Computed values

Q: What does r²SCAN give for LuAgF4 in P4/mmm, No. 123?
A: The volume is 13.8 Å³/atom.

Q: What does DFT-LDA give for AlSbSe2Te in P3m1, No. 156?
A: The volume is 25.0 Å³/atom.

Task: estimate the AM05 result for IrPb in P63/mmc.
Answer: volume 20.5 Å³/atom
When it is measured, the volume is 19.21 Å³/atom (diffraction).

Q: What does GGA-PBEsol give for Mn2Co4ZnIn in P4/mmm, No. 123?
A: The volume is 11.9 Å³/atom.

Task: estimate the r2SCAN+rVV10 result for delta′-LiAl3 in Pm-3m, No. 221.
Answer: volume 15.9 Å³/atom

Q: What does WC give for SrMg4Sc in F-43m, No. 216?
A: The volume is 26.3 Å³/atom.

Q: What does r2SCAN+rVV10 give for SrSnBr4 in C2/m, No. 12?
A: The volume is 35.2 Å³/atom.

Task: estimate the GGA-PBEsol result for Cr3Ge in Fm-3m, No. 225 (+1% (111) biaxial strain).
Answer: volume 12.1 Å³/atom

Q: What does DFT-LDA give for Sn4SSeTe2 in R-3m, No. 166 (at 6 GPa)?
A: The volume is 24.9 Å³/atom.

Task: estimate the SevenNet-0 (machine-learned potential) result for In2SSe2 in Cm.
Answer: volume 30.4 Å³/atom

Task: estimate the r²SCAN result for Fe5CoSi2 in P-4m2, No. 115.
Answer: volume 11.0 Å³/atom

Task: estimate the GGA-PBEsol result for Mo3Zn in Pm-3n.
Answer: volume 14.7 Å³/atom

Q: What does GFN1-xTB (tight binding) give for SnGe8C3 in Pmm2, No. 25?
A: The volume is 18.7 Å³/atom.

Q: What does B3LYP give for K2Mo2O7 in P-1, No. 2?
A: The volume is 17.1 Å³/atom.
In the lab, it shows a volume of 15.79 Å³/atom (diffraction).

Q: What does r²SCAN give for NaLiAu2Ge2 in Imm2?
A: The volume is 19.0 Å³/atom.

Q: What does optB86b-vdW give for Ru2GeGa in P4/mmm?
A: The volume is 13.7 Å³/atom.